First-principles data

Within SOGGA, ordered Cd₀.₂₅Hg₀.₂₅Zn₀.₅S (I4̄2m, tetragonal) is found to have a theoretical VBM–CBM gap of 0.87 eV. Within r2SCAN, Nb substituting for W (site 1 of 3) in W3Rh5 (Amm2) (1 in 12) is found to have a substitution energy E_sub of -0.84 eV. SrCo₂(PO₄)₂ (P1̄, triclinic) (at 300 K) was studied in r²SCAN+U, where its κL along a in a single 100 nm grain equals 1.9 W/m·K, its lattice thermal conductivity along the b axis within a single 100 nm grain equals 1.6 W/m·K and its κL along c in a single 100 nm grain equals 1.6 W/m·K. SmIrSb (Pnma) was studied in r2SCAN, where its ρλ product along the least favorable axis equals 35.0 ×10⁻¹⁶ Ω m². Within SevenNet-0 (machine-learned potential), Ru₂Co₃Ni₂ (R3m, rhombohedral) (remark: not the ground state) is found to have an elastic stiffness constant C44 of 36.86 GPa, a Poisson's ratio (Hill) of 0.403, a polycrystalline longitudinal sound velocity of 5.325 km/s, a transverse sound velocity vt of the polycrystalline aggregate of 2.146 km/s and a Debye characteristic temperature from elastic data of 316.1 K. Gallium on the aluminum site (Ga_Al) in InGaAlSb₃ (Imm2, orthorhombic) (in the growth that favours it most) was studied in r²SCAN+rVV10 with HSE06 band edges, where its formation energy with the Fermi level at midgap equals 0.00 eV. Ca₃Co(SeO₃)₄ (I4₁/a, tetragonal) was studied in r²SCAN+U, where its K/μ equals 3.45, its vl equals 4.51 km/s, its transverse elastic wave velocity vt equals 2.06 km/s, its mean sound speed equals 2.32 km/s, its θD equals 273 K and its minimum phonon thermal conductivity equals 0.75 W/m·K. ordered Hf₀.₅Zr₀.₂₅Ti₀.₂₅N (P2/m, monoclinic) was studied in r2SCAN, where its L* (CIELAB colour) equals 92, its CIELAB red-green coordinate a* equals -2, its CIE b* equals 13 and its C* value in CIELAB color space equals 13. Within r²SCAN+rVV10, TiSnSeS₂ (Pnma, orthorhombic) is found to have a formation energy of -1.07 eV/atom. The (100) surface of Ba3IrO7 (P4/mbm) (7.8 Å film) was studied in PBEsol, where its total magnetic moment per atom equals 0.09 μB per atom. CaBi₂GaO₆ (R3, rhombohedral) was studied in HSE06, where its theoretical direct gap Eg^dir equals 1.38 eV and its theoretical Eg^SOC equals 0.96 eV. Within r2SCAN, the 119Sn Mössbauer spectrum of Ca3Pd3Sn (Cmcm) is found to have a Sn isomer shift δ (vs. CaSnO₃ or SnO₂) of 1.79 mm/s, a quadrupole splitting (QS) at the Sn site of -0.48 mm/s, a Vzz(Sn) of 5.74 ×10²¹ V/m² and an asymmetry parameter η of the Sn EFG tensor of 0.13. Ti13S24 (P-1) was studied in r2SCAN, where its elastic constant C44 equals 45.4 GPa, its elastic constant C55 equals 41.9 GPa, its elastic constant C66 equals 43.1 GPa, its elastic constant C14 equals -5.2 GPa, its elastic constant C15 equals 15.2 GPa and its elastic constant C16 equals -22.0 GPa. Within HSE06, YTiP₂ (R3̄m, rhombohedral) is found to have a theoretical VBM–CBM gap of 0.00 eV. Within r2SCAN, AgMnSe₂ (P3̄m1, trigonal) is found to have a minimum manganese–selenium bond distance d_min of 2.63 angstrom and a minimum silver–selenium bond distance d_min of 2.83 angstrom. Within r²SCAN+rVV10, KGdSeS (R3m) is found to have a total magnetic moment per atom of 0.00 μB per atom. BaPtGe3 (I4mm) was studied in r2SCAN, where its average Bader volume of Ba equals 24.3 Å³, its average Bader volume of Pt equals 24.6 Å³ and its average Bader volume of Ge equals 19.8 Å³. Within SOGGA, CdSiN₂ (I4̄2d, tetragonal) is found to have a minimum optical phonon frequency ω_min at the Γ point (imaginary modes negative) of 124.6 1/cm, an orientationally averaged electronic relative permittivity εr,∞ of 5.846, an orientationally averaged refractive index in the long-wavelength limit of 2.418 and a linear birefringence (e-ray index minus o-ray index) of -0.067. Within r2SCAN, Cu2PdO4 (P-1) (at 600 K) is found to have a median free path ℓ of the phonons that carry heat of 21 nm, a median heat-carrier speed of 3.0 km/s and a median relaxation time τ of the heat carriers of 5.9 ps. Within r2SCAN, W₂MnB₂ (Immm, orthorhombic) is found to have an unscreened Drude plasma frequency ħω_p of 5.03 eV, a lowest principal unscreened plasma frequency of 4.77 eV, a percentage of solar radiation absorbed by an opaque slab of 41 %, a T_lum (film thickness 10 nm) of 20 %, an energy width ΔE of the hyperbolic window of 0.00 eV and an average imaginary part of the interband relative permittivity (800–2500 nm) of 35. Within r2SCAN, a neutral zirconium monovacancy (V_Zr) in ScZr₄N₅ (I4/m, tetragonal) (Zr-rich) is found to have an energy of formation of 2.99 eV. As measured, Ga2O3 (Pna21) has a Young's modulus of 256.1 GPa (film, (001) face, nanoindentation). As measured, Ga2O3 (α, R-3c) has a density of 6480 kg/m³. As measured, Ga2O3 (β, C2/m) has a shear modulus of 88 GPa (Voigt average from measured single-crystal stiffnesses), a Poisson's ratio of 0.295 (single crystal) and a bulk modulus of 185 GPa (298 K, Voigt average of measured single-crystal stiffnesses). kappa-Ga₂O₃ was studied in r2SCAN, where its rigidity modulus equals 76.9 GPa, its Young's modulus equals 205 GPa, its Poisson's coefficient ν equals 0.33, its density ρ equals 6.13 g/cm3, its inverse volume compressibility equals 201 GPa and its AU equals 0.27. PtCu2Al (I-4m2) was studied in r2SCAN, where its DOS near EF (about ±0.2 eV) equals 0.325 states/eV per atom, its mean Fermi velocity ⟨vF⟩ equals 8.287 10⁵ m/s, its VRH shear modulus G equals 55.44 GPa, its VRH-averaged elastic modulus E equals 151.1 GPa, its elastic stiffness constant C11 equals 225.5 GPa and its elastic stiffness constant C12 equals 149.1 GPa. Li₄AuTl₃ (P4/mmm, tetragonal) was studied in r2SCAN, where its Fermi-level DOS projected onto Au 5d orbitals (per eV per Au atom) equals 0.049, its Fermi-level DOS projected onto Tl 6s orbitals (per eV per Tl atom) equals 0.077 and its Fermi-level DOS projected onto Tl 6p orbitals (per eV per Tl atom) equals 0.56.